DFT results

Within GGA-PBEsol, the neutral Y vacancy (VY) (9-fold site) in Y₅InAl₂ (space group Fmmm) (32 atoms per supercell) is found to have a density of states within about 0.4 eV of the Fermi level of 1.103 states/eV per atom.
Sc₂V₂O₇ (space group P1̄) was studied in r²SCAN+U, where its gap slope with pressure equals -4.3 meV/GPa, its calculated gap slope with log volume equals 0.65 eV, its log moment slope with log volume equals 0.29 and its hydrostatic bulk modulus equals 150 GPa.
LaTaCo (space group P4/nmm) was studied in r²SCAN, where its nearest neighbours (Ta–Co) equals 2.47 Å and its nearest neighbours (La–Co) equals 2.87 Å.
Sc₃PtZn₃Si₂ (space group P6̄2m) was studied in r²SCAN, where its electrons per atom (filled shells, Si 3p) equals 3.7 and its band centre from the Fermi level (filled shells, Si 3p) equals -2.82 eV.
Within r²SCAN, a WNi₂Cu(110) slab (space group P4/mmm) (5.6 Å thick film) is found to have a calculated band gap of 0.00 eV.
Within SevenNet-l3i5 (machine-learned potential), VFe₅Al₄ (space group P4/mmm) is found to have a shear modulus (Hill average) of 89.12 GPa, a Young's modulus (Hill average) of 231.8 GPa, an elastic constant C11 of 268.7 GPa, an elastic constant C12 of 154.4 GPa, an elastic constant C13 of 153.3 GPa and an elastic constant C33 of 284.4 GPa.
Sc₂MnPdC (space group P4/mmm) was studied in r²SCAN, where its quadrupole coupling size (Mn) equals 134 MHz, its highest NQR line (Mn) equals 40.2 MHz, its field gradient Vzz (Pd) equals 6.76 ×10²¹ V/m², its field gradient's asymmetry (Pd) equals 0.16, its quadrupole coupling size (Pd) equals 108 MHz and its highest NQR line (Pd) equals 32.2 MHz.
Within HSE, monoclinic hafnium(IV) oxide is found to have a calculated smallest direct gap of 5.740 eV. When HfO2 (P21/c) is measured, the smallest direct gap is 5.61 eV (monoclinic, powder, 300 K, diffuse reflectance).
K₂TeF₆ (space group P31c) was studied in r²SCAN shifted to the HSE06 gap, where its refractive index at long wavelengths equals 1.55, its electronic permittivity equals 2.40, its refractive index at 589 nm equals 1.57, its birefringence at long wavelengths equals 0.072, its birefringence at 589 nm equals 0.078 and its Abbe number equals 44.
Within r²SCAN, Li₅Tl₂ (space group R3̄m) is found to have a unscreened plasma energy of free electrons of 5.83 eV, a least unscreened plasma energy over polarisations of 5.75 eV, a lowest plasmon of 10.39 eV, a plasmonic quality −ε1/ε2 at 633 nm of 1.1, a sunlight absorbed by an opaque piece of 31 % and a daylight through a 10 nm film of 49 %.
Within r²SCAN+rVV10 with HSE06 band edges, PrBr₃(101̄0)/RbSmS₂(101̄4) (remark: 4f levels left out) is found to have a valence offset (film less substrate) of -1.22 eV and a conduction offset (film less substrate) of 0.00 eV.
Within r²SCAN+rVV10, Tl₅BrF₄ (space group C2/m) is found to have a hole mass (at 5° from [10−1]) of 0.57 m_e, a hole mass (along b) of 0.84 m_e and a hole mass (at 19° from [101]) of 1.9 m_e.